First-principles data

Crystal & Symmetry & Case & Theory & Result & experimental value \\
\hline
O4PbSe & No. 14 & - & HSE06 hybrid DFT & theoretical energy band gap 4.98 eV & band gap 4.3 eV (powder, diffuse reflectance) \\
Cs2Na2Se4Ti & No. 132 & - & r2SCAN+rVV10 & net spin moment 0.00 μB per atom & - \\
GeInNaTe4 & No. 82 & element: In & PET-OMAD, harmonic (on a structure that the potential relaxed and DFT didn't) & lowest Γ-point optical phonon frequency from a machine-learned potential (negative if imaginary) 40 cm^-1; ω_max(Γ) (MLIP, no LO-TO splitting) 223 cm^-1; phonon ω_min over cell-doubling q (ML potential, < 0 if imaginary) 13 cm^-1; frequency of the most unstable phonon mode with a machine-learned interatomic potential (negative, or 0 if all modes are stable) 0 cm^-1; phonon ω_max (MLIP) 231 cm^-1; MLIP-predicted mean phonon wavenumber 110 cm^-1 & - \\
TiTaC2 & P4/mmm & - & DFT (PBEsol) & density 10.03 g/cm3; mean distance to the closest neighbouring atom 2.184 angstrom; length of lattice vector a 3.095 angstrom; c-axis length 4.369 angstrom; mean distance d_avg of the 6 nearest atoms from the Ta site 2.187 angstrom & - \\
petříčekite (CuSe2) & - & (101) face & DFT (PBE) & WF 5.10 eV & - \\
FeSe4V2 & No. 10 & - & r2SCAN meta-GGA & maximum atomic magnetic moment μ_max 3.53 Bohr magnetons; saturation magnetic polarisation J_s 0.00 T; absolute DOS spin polarization at E_F 88 % & - \\
half-Heusler CoSbTi & No. 216 & under biaxial strain of +1.2% in the (001) plane & DFT-LDA & direction-averaged hole mass m_h (harmonic mean) 0.777 m_e & unstrained CoSbTi (half-Heusler C1b, F-43m): hole mass 1.9 m_e (single crystal, heavy holes, ARPES) \\
ordered Mg2Si0.75Ge0.25 & No. 221 & - & HSE06 hybrid DFT & theoretical energy band gap 0.43 eV & - \\
BBeIr2Lu & No. 129 & - & r2SCAN meta-GGA & density 14.13 g/cm3; signed distance to the hull of all other phases (positive above) 38 meV/atom; E_coh 6.45 eV atom⁻¹; DOS at the Fermi level 0.27 per eV per atom & - \\
BeK4P2 & No. 166 & - & DFT (PBEsol) & lowest q = 0 optical phonon frequency ν_opt (minus sign if imaginary) 54.78 cm^-1; average lattice thermal conductivity at 300 K 1.321 W/mK; phonon thermal conductivity κ_ph in the plane normal to c at 300 K 1.394 W/mK; phonon thermal conductivity along the c-axis at 300 K 1.175 W/mK; direction-averaged lattice contribution to the thermal conductivity at 300 K with every element isotopically pure 1.323 W/mK & - \\
F2H2MgRb2 & No. 139 & - & r2SCAN meta-GGA & clamped-ion permittivity ε_∞ computed with the r2SCAN functional 2.48 & - \\
ordered Ge0.5Si0.5C & No. 187 & [1-100] axis strained uniaxially by -1% & PBEsol on HSE06 bands + SOC & isotropic average of the electron mobility at T = 300 K 148.7 cm2/V·s; μ_e along the stress axis at 300 K 203.0 cm2/V·s; average electron mobility perpendicular to the stress at 300 K 121.5 cm2/V·s; orientation-averaged mobility of holes at 300 K 45.68 cm2/V·s; 300 K mobility of holes in the loading direction 60.57 cm2/V·s; average hole mobility perpendicular to the stress at 300 K 38.24 cm2/V·s & - \\
AgF6Ni2 & No. 14 & - & r2SCAN+U & density 5.13 g/cm3; signed distance to the hull of all other phases (positive above) 42 meV/atom & - \\
F3LiMn & No. 161 & - & r2SCAN+U & density 3.60 g/cm3; signed distance to the hull of all other phases (positive above) 18 meV/atom & - \\
BP & No. 187 & two-dimensional (2D) nanosheet, 2-layer slab & rev-vdW-DF2 & cleaving energy 0.37 J/m2 & - \\
wurtz-stannite CdCu2S4Si & - & - & r2SCAN+rVV10 & density 4.35 g/cm3; signed distance to the hull of all other phases (positive above) -16 meV/atom; E_coh 3.98 eV atom⁻¹ & density 4.2621 g/cm³ (low-temperature, orthorhombic, X-ray density) \\
EuPb3 & No. 221 & - & DFT (PBE) & density 10.46 g/cm3; signed distance to the hull of all other phases (positive above) -83 meV/atom; E_coh 3.10 eV atom⁻¹; DOS at the Fermi level 0.31 per eV per atom & - \\
N2NiTh & No. 123 & point defect V_N^0, under nitrogen-rich conditions & r2SCAN meta-GGA & E_form 0.73 eV & - \\
fluorite-type LaH2 & Fm-3m & -1.5% biaxial strain in the (001) plane, other dimensions held & r2SCAN meta-GGA & theoretical energy band gap 0.00 eV & unstrained LaH2 (Fm-3m): band gap 0 eV (a metal, no gap) \\
CuPt-ordered Ga0.5Al0.5As & - & [0001] axis strained uniaxially by +1.2% & PBE0@PBE & theoretical smallest direct gap 2.213 eV & - \\
B2Ru & No. 62 & - & HSE06 hybrid DFT & theoretical direct band gap 1.04 eV & - \\
K4O3Pb & No. 4 & - & DFT (PBEsol) & density 3.67 g/cm3 & - \\
Nb2CGa MAX phase & P63/mmc & - & DFT (PBEsol) & bulk resistivity at room temperature 21.1 micro-ohm cm & - \\
C4KN4Tl & No. 88 & - & r2SCAN meta-GGA & high-frequency dielectric constant 2.32; lowest optical phonon frequency ω_opt(Γ) 46 cm^-1; highest zone-centre vibrational frequency including the LO shift 2243 cm^-1 & - \\